r2SCAN+U run on Co2Cs2O5 (P-43m, No. 215) finished: formation energy per atom = -1.15 eV per atom
optB86b-vdW run on Bi(NH2)S (Immm) finished: chain binding energy = 431 meV/Å
r2SCAN+U run on PdMoF6 (R-3) finished: density = 4.75 g/cm3, energy above the convex hull of competing phases = -1 meV per atom
r²SCAN run on face-centered cubic palladium, at 10 GPa finished: λ_e-ph = 0.354, electronic mean free path at T = 300 K = 8.961 nm
PBE run on AuYGe (P6_3mc, No. 186) finished: atomic volume = 21.2 Å3/atom [experiment: volume = 20.52 Å³/atom (diffraction)]
HSE06 run on BaTiTeO6 (P312) finished: magnetic moment = 0.00 Bohr magnetons per atom
HSE06@PBE run on AlBN2 (Cm), +1% biaxial strain in the (001) plane finished: theoretical lowest direct band-gap energy E_dir = 4.776 eV
r2SCAN+rVV10 run on Ta3AgS6 (P-62m, No. 189) finished: formation energy per atom = -1.07 eV per atom
PBEsol run on GaAl2PN2 (Cm) (remark: without LO-TO splitting) finished: ω_max(Γ) = 673 cm⁻¹
MACE-MPA-0 (machine-learned potential) run on AlMoTiC (P6_3mc, No. 186) (remark: without LO-TO splitting) finished: ω_max(Γ) = 598 cm⁻¹
r²SCAN run on layered perovskite Nb2LaLiO7 (I-4m2, No. 119) finished: magnetic moment = 0.00 Bohr magnetons per atom
r²SCAN run on HfPdS3 (C2/m, No. 12) finished: atomic volume = 21.4 Å3/atom
PBEsol run on In2Ga (Fm-3m, No. 225) finished: atomic volume = 25.0 Å3/atom
r2SCAN+U run on Ni3TeO6 (C2) finished: density = 5.88 g/cm3, energy above the convex hull of competing phases = 61 meV per atom
r²SCAN run on Li2BaSrP2 (P-3m1) finished: atomic volume = 23.9 Å3/atom
PBEsol+DMFT at 600 K with a fixed double counting, paramagnetic run on Cr5Zr5P5H3 (Pmmn, No. 59), double counting: fixed, kelvin: 600 finished: energy gap from paramagnetic DMFT = 0.0 eV, DMFT mass enhancement 1/Z = 2.2, DMFT electronic specific heat coefficient per formula unit = 104.1 mJ/(mol K²), max. long-lived local moment m_z (DMFT, PM phase) = 1.3 μ_B, maximum DMFT instantaneous local moment √⟨m_z²⟩ = 2.34 μ_B
r²SCAN run on RbH (P63/mmc) finished: atomic volume = 33.0 Å3/atom [experiment: RbH (Fm-3m): volume = 27.50 Å³/atom (diffraction)]
r2SCAN+rVV10 run on (0001) Th3N3H2 surface (R3m, No. 160) finished: surface formation energy = 0.91 J m⁻²
r²SCAN run on TaWCo6 (P-6m2) finished: wavenumber of the lowest-lying optical phonon at the Brillouin zone centre (negative if imaginary) = 107.4 cm⁻¹
GW (G0W0@PBE) run on rocksalt calcium sulphide finished: theoretical lowest direct band-gap energy E_dir = 4.962 eV [experiment: smallest direct gap = 5.34 eV (NaCl type, single crystal, 2 K, direct gap at X point)]
r2SCAN+rVV10 run on GaPtSc (Pnma, No. 62) finished: density = 10.05 g/cm3, energy above the convex hull of competing phases = -80 meV per atom, cohesive energy per atom = 5.60 eV per atom, D(E_F) = 0.42 per eV per atom
r2SCAN+rVV10 run on K2NiRuO6 (Fm-3m) finished: density = 4.79 g/cm3, energy above the convex hull of competing phases = 157 meV per atom, cohesive energy per atom = 4.27 eV per atom
r2SCAN+rVV10 run on BiLi2 (Cmcm, No. 63) finished: R(633 nm) = 49 %
HSE06 run on Hg4As2BrCl (Pmma, No. 51) finished: theoretical band gap E_g = 1.14 eV
PBEsol run on CaHg3 (P63/mmc) finished: intrinsic resistivity at 300 K = 19.9 uOhm cm
r²SCAN run on Ag2Na (Fd-3m, No. 227) finished: wavenumber of the lowest-lying optical phonon at the Brillouin zone centre (negative if imaginary) = 61.34 cm⁻¹, λ_e-ph = 0.212, electronic mean free path at T = 300 K = 23.58 nm
PBE run on CsSrBr3 (Pnma) finished: density = 3.71 g/cm3, energy above the convex hull of competing phases = 7 meV per atom, cohesive energy per atom = 3.33 eV per atom
r2SCAN+rVV10 run on ordered TaTe0.5Se1.5 (Pm, No. 6) (remark: the magnetic order is undecided) finished: largest local moment = 0.15 μ_B, μ_0M = 0.00 T, absolute value of the spin polarization at E_F = 0.0 %, energy change from FM to the most stable non-FM ordering = -2 meV per magnetic atom
r²SCAN run on ZrInSe2 (P-3m1, No. 164) finished: mean interband contribution to Im ε between 800 and 2500 nm = 11.2, mean absorption cross section per unit volume of a small sphere in water at wavelengths from 700 to 1350 nm = 11.7 μm² per μm³, mean absorption cross section per unit volume of a small sphere in water at wavelengths from 400 to 700 nm = 15.2 μm² per μm³
r²SCAN run on Ca6HgSI6Cl6 (R-3) finished: atomic volume = 32.6 Å3/atom
r²SCAN run on ThMg2C2 (P-3m1) finished: density = 6.42 g/cm3, energy above the convex hull of competing phases = 134 meV per atom, cohesive energy per atom = 5.02 eV per atom
GW (G0W0@PBEsol) run on wurtzite gallium(III) nitride (P6_3mc, No. 186), biaxially strained by -3% in the (0001) plane, cell otherwise fixed finished: theoretical band gap E_g = 3.49 eV [experiment: unstrained GaN (P63mc): band gap = 3.36 eV (300 K, direct)]